{"formula": "NaTlO2", "sg": "R-3m, No. 166", "case": "electrons in the conduction band", "xc": "HSE06 with spin–orbit coupling", "Seebeck coefficient (1e+18 cm⁻³ doping, 600 K) [uV/K]": -418, "Seebeck coefficient (1e+19 cm⁻³ doping, 600 K) [uV/K]": -226, "Seebeck coefficient (1e+20 cm⁻³ doping, 600 K) [uV/K]": -78}
{"formula": "Ca3GaO", "sg": "Pm-3m", "case": "(100) surface, ending in Ca2O over CaGa and, on the other side, ending in CaGa over Ca2O", "xc": "DFT-r2SCAN", "mean surface energy γ [J/m²]": 0.77, "isotropic part of the mean tensile surface stress [N/m]": 0.7}
{"formula": "Cs2Ca(TeO3)2", "sg": "R-3m, No. 166", "xc": "DFT-r2SCAN", "computed minimum direct band gap [eV]": 4.25, "computed SOC-corrected band gap [eV]": 4.13}
{"formula": "HfP2S6", "sg": "Fdd2, No. 43", "case": "fluorine incorporated on the sulfur sublattice (FS), Wyckoff position 16b at (0.01, 0.27, 0.33)", "xc": "DFT-HSE06", "charge-state transition level (+/−) referenced to the VBM [eV]": 1.35, "charge-state transition level (+/−) under the CBM [eV]": 1.90}
{"formula": "Ge2SSeTe2", "sg": "P2", "case": "on the lattice of Sn2SSeTe2", "xc": "DFT-PBEsol", "average nearest-neighbor distance ⟨d_NN⟩ [Å]": 2.480, "average distance from the Ge site to its first coordination shell [Å]": 2.487}
{"formula": "Ti2TaCo", "sg": "P4/mmm, No. 123", "xc": "r²SCAN+rVV10", "enthalpy of formation [eV per atom]": -0.16}
{"formula": "B2 TiAu", "sg": "Pm-3m", "case": "at 7.5 GPa", "measured": "TiAu (Pm-3m) at ambient pressure: a = 3.254 Å (diffraction)", "xc": "DFT-r2SCAN", "lattice parameter a [Å]": 3.209, "crystallographic density D_x [g/cm³]": 12.30, "average nearest-neighbor distance ⟨d_NN⟩ [Å]": 2.780, "d_min(Ti–first shell) [Å]": 2.780, "longest center-to-vertex distance in the Ti coordination polyhedron [Å]": 2.780, "volume strain ε_V [%]": -4.461}
{"formula": "In2GaP3", "sg": "Immm, No. 71", "xc": "DFT-HSE06", "density of states N(E) averaged over approximately E_F ± 0.2 eV [states/eV per atom]": 0.448}
{"formula": "Sr2CaV2O8", "sg": "Cm", "xc": "HSE06+BSE", "exciton binding energy (lowest direct state) [eV]": 1.924, "first bright exciton energy E_X [eV]": 3.960, "BSE refractive index at 589 nm": 2.010}
{"formula": "Ca3LaNi2Co2N4", "sg": "P-4, No. 81", "xc": "DFT-r2SCAN", "rigidity modulus [GPa]": 50, "E [GPa]": 131}
{"formula": "TiNiCuGa", "sg": "F-43m", "xc": "DFT-r2SCAN", "reflectance at a wavelength of 450 nm [%]": 43, "reflectance at a wavelength of 550 nm [%]": 43, "reflectance at a wavelength of 633 nm [%]": 41, "reflectance at a wavelength of 650 nm [%]": 42}
{"formula": "wurtzite gallium(III) nitride", "sg": "P6_3mc, No. 186", "case": "calcium–zinc defect pair (CaGa–ZnGa)", "xc": "DFT-HSE06", "remark": "the host may rearrange around Ca_Ga–Zn_Ga(+1)", "charge-state transition level (+/−) referenced to the VBM [eV]": 0.45, "charge-state transition level (+/−) under the CBM [eV]": 2.75}
{"formula": "europium oxybromide", "sg": "P4/nmm, No. 129", "measured": "density 6.67 g/cm³", "xc": "r²SCAN+rVV10", "rigidity modulus [GPa]": 27.3, "E [GPa]": 66.6, "Poisson's ratio ν": 0.22, "crystallographic density D_x [g/cm³]": 6.71, "bulk modulus B [GPa]": 24.5, "universal anisotropy index A^U": 3.8}
{"formula": "SrSn4As5", "sg": "I4/m, No. 87", "xc": "DFT-r2SCAN", "bulk modulus B [GPa]": 56}
{"formula": "Cu2SnAs2", "sg": "I-42d, No. 122", "xc": "DFT-r2SCAN", "enthalpy of formation [eV per atom]": 0.10}
{"formula": "RbSiHSe3", "sg": "C2/m, No. 12", "xc": "DFT-HSE06", "computed minimum direct band gap [eV]": 2.73, "computed SOC-corrected band gap [eV]": 2.68}